DFT results

Crystal; Space group; System; Functional; Remark; Result; observed
Sn₇Rh₁₂Sr₂(213̄1) surface; P6̄, No. 174; -; DFT (PBEsol); -; specific surface energy 1.45 J/m2; -
Ca₂SeF₂; I4/mmm, No. 139; -; DFT (PBEsol); -; "wavenumber of the lowest-lying optical phonon at the Brillouin zone centre (negative if imaginary) 95.54 cm-1; average ε∞ 4.418; polarization-averaged long-wavelength refractive index 2.102; birefringence (ne − no) -0.283"; -
Al₆PdSr₂; P3̄m1, No. 164; -; DFT (r2SCAN); -; "electric field gradient (EFG) Vzz at strontium nuclei 2.16 ×10²¹ V/m²; EFG asymmetry parameter η at the Sr site 0.00; Sr quadrupolar coupling magnitude 15.9 MHz; max. NQR freq. (Sr) 2.66 MHz; electric field gradient (EFG) Vzz at palladium nuclei -2.13 ×10²¹ V/m²; EFG asymmetry parameter η at the Pd site 0.00"; -
HfCu₂Te₃; C2/m, No. 12; missing Cu atom, 4i Wyckoff site with reduced coordinates (0.29, 0, 0.58); r²SCAN with HSE06 band edges; -; "(-/0) CTL above the VBM 0.02 eV; (-/0) CTL below the CBM 0.53 eV"; -
NaCl-type SrSe; -; -; SCAN; -; formation enthalpy -2.31 eV per atom; formation enthalpy -385.8 kJ/mol (298 K)
Hf2RuRh; Fm-3m; Fe substituting for Rh, 1 in 8; r²SCAN+rVV10; -; substitution energy E_sub 1.17 eV; -
K₂SeCl₂Br₄; I4/m, No. 87; -; HSE06+BSE; -; "lowest direct exciton binding energy 1.193 eV; optical gap (lowest bright exciton) 1.924 eV"; -
CuCrO2; Cmcm; at 1.5 GPa; MACE-MPA-0+D3(BJ) (machine-learned potential); doubtful; V/N 11.1 Å³/atom; CuCrO2 (R-3m) at ambient pressure: volume 10.91 Å³/atom (diffraction)
CeLi₂N₂; P3̄m1, No. 164; -; r²SCAN+SOC; The undoped crystal's own electrons and holes change the coefficient by 10 μV/K or more up to 10¹⁸ per cm³ at 900 K, and the second set's often at heavier doping and lower temperature too. Those values hang on the gap, and on giving electrons and holes the same relaxation time. r2SCAN usually makes a gap too narrow. HSE06 gives these bands a gap of 2.68 eV; ratio of electrical conductivity to relaxation time at 900 K without doping 0.0043 ×10¹⁸ per Ω m s; -
AuCl₃; P2₁/c, No. 14; under 0.5 GPa; rev-vdW-DF2; -; calculated minimum vertical band gap 1.077 eV; -
Sc6WO12; R-3; -1% uniaxial strain along [1-100]; MACE-MPA-0 (machine-learned potential); -; "strain energy 0.655 meV per atom; axial stress under uniaxial loading (tensile positive) -1.772 GPa"; -
Cu₂CsF₆; I4₁/amd, No. 141; -; r²SCAN+rVV10; -; "mass density 4.75 g/cm3; energy above the convex hull of competing phases -44 meV per atom; E_coh per atom 3.77 eV per atom; DOS at EF 0.11 per eV per atom"; -
cubic GaSb(100) on a tetragonal Ba₃TiS₅(001) substrate; -; -; r²SCAN+rVV10; -; "work of separation 0.838 J/m2; shortest nearest-neighbor distance across the interface 2.20 Å; interface dipole 1.52 eV"; -
BaAsF₇; P1̄, No. 2; electron transport; HSE06+SOC; -; "thermoelectric power (TEP) at 900 K with doping of 1e+18 per cubic centimetre -624 μV/K; thermoelectric power (TEP) at 900 K with doping of 1e+19 per cubic centimetre -427 μV/K; thermoelectric power (TEP) at 900 K with doping of 1e+20 per cubic centimetre -234 μV/K; thermoelectric power (TEP) at 900 K with doping of 1e+21 per cubic centimetre -74 μV/K"; -
2H delafossite AlAgO₂; -; interstitial O, in equilibrium with the host's decomposition products; r²SCAN with HSE06 band edges; -; "E_form at the VBM (q = 0) 3.81 eV; E_form at the VBM (q = -1) 5.89 eV; E_form at the VBM (q = -2) 8.25 eV"; -
Ca(N₃)₂·2H₂O; P2₁/c, No. 14; -; r²SCAN+rVV10; -; "upper limit of the phonon spectrum 3361 cm-1; highest LO phonon frequency at Γ 3361 cm-1; phonon band centre 887 cm-1; TD derived from the average phonon frequency 1701 K; largest phonon DOS gap 803 cm-1; ZPE 164.9 meV per atom"; -